| Element | Electron affinity (eV) |
|---|---|
| scandium | 0.18 |
| krypton | unbound |
| platinum | 2.13 |
| iron | 0.15 |
| rubidium | 0.49 |
| neodymium | 0.097 |
| barium | 0.14 |
| indium | 0.38 |
| zinc | unbound |
| nitrogen | unbound |